Computed values

Q: What does r2SCAN+U give for Ba3NiNb2O9 (P-3m1, no. 164) (600 K)?
A: The phonon frequency below which 50% of the heat is carried for a grain size of 100 nm is 80 1/cm and the phonon frequency below which 90% of the heat is carried for a grain size of 100 nm is 322 1/cm.

Task: estimate the HSE06 result for BaB2HfO6 (R-3) (+2% uniaxial strain along [11-20], other dimensions held).
Answer: lowest Γ-point phonon frequency excluding acoustic modes (imaginary reported as negative) 71.79 1/cm

Task: estimate the r²SCAN result for a Bi(Si)-C(Si) pair in Si-I.
Answer: binding energy of the complex for (Bi(Si)–C(Si))^• from Bi(Si)^• + C(Si)^× (energy released on pairing) 0.04 eV

Task: estimate the r²SCAN result for AuBe (Cmcm).
Answer: average volume per atom 12.8 Å³/atom
When AuBe (P213) is measured, the volume is 12.71 Å³/atom (diffraction).

Task: estimate the r²SCAN result for FeCu2 (I4/mmm, no. 139).
Answer: electric field gradient V_zz at Fe 6.03 ×10²¹ V/m², EFG asymmetry parameter η at the Fe site 0.00, electric field gradient V_zz at Cu -0.57 ×10²¹ V/m², EFG asymmetry parameter η at the Cu site 0.00, Cu quadrupolar coupling constant C_Q (absolute value) 3.03 MHz and highest NQR transition frequency for Cu 1.51 MHz

Q: What does r2SCAN+rVV10 give for Cs2OsO5 (Fmm2)?
A: The computed minimum vertical gap between the valence and conduction bands is 2.24 eV and the computed band gap including spin-orbit coupling is 2.02 eV.

Q: What does r2SCAN+rVV10 give for Tl3PmTb2S6 (C2/m, no. 12) (remark: 4f levels left out)?
A: The hull distance is 1 meV per atom, the density is 6.66 g/cm^3 and the DFT+SOC formation energy is -1.685 eV/atom.

Task: estimate the r2SCAN+rVV10 result for RbPaF6 (Cmme, no. 67).
Answer: hull distance 123 meV per atom, cohesion energy 5.42 eV/atom, density 4.85 g/cm^3 and DFT+SOC formation energy -3.805 eV/atom

Task: estimate the r²SCAN result for Lu2Zn17 (R-3m) (remark: metallic, and in good metals electrons carry most of the heat).
Answer: ratio of bulk to shear moduli (K/G) 1.59, longitudinal sound velocity 4.62 km/s, transverse acoustic velocity 2.70 km/s, average sound velocity 3.00 km/s, Θ_D 361 K and minimum phonon thermal conductivity 0.91 W/(m K)

Q: What does r2SCAN+U give for ZnMnF6 (P-31c, no. 163)?
A: The electric field gradient V_zz at Zn is -1.39 ×10²¹ V/m², the EFG asymmetry parameter η at the Zn site is 0.00, the Zn quadrupolar coupling constant C_Q (absolute value) is 4.11 MHz, the highest NQR transition frequency for Zn is 1.23 MHz, the electric field gradient V_zz at Mn is -0.24 ×10²¹ V/m² and the EFG asymmetry parameter η at the Mn site is 0.00.

Task: estimate the r²SCAN result for YAu2Zn6 (P4/mmm, no. 123).
Answer: width of the hyperbolic frequency range 0.00 eV and average interband dielectric loss factor ε″ over the 800–2500 nm band 33

Q: What does r2SCAN+rVV10 give for CsLiNpBr5 (P-1, no. 2)?
A: The VB effective density of states at 300 K is 4.4e+20 cm⁻³, the VB1–VB2 splitting in the spin channel of the VBM is 0.10 eV and the energy separation between the spin-up and spin-down valence-band maxima is 1.96 eV.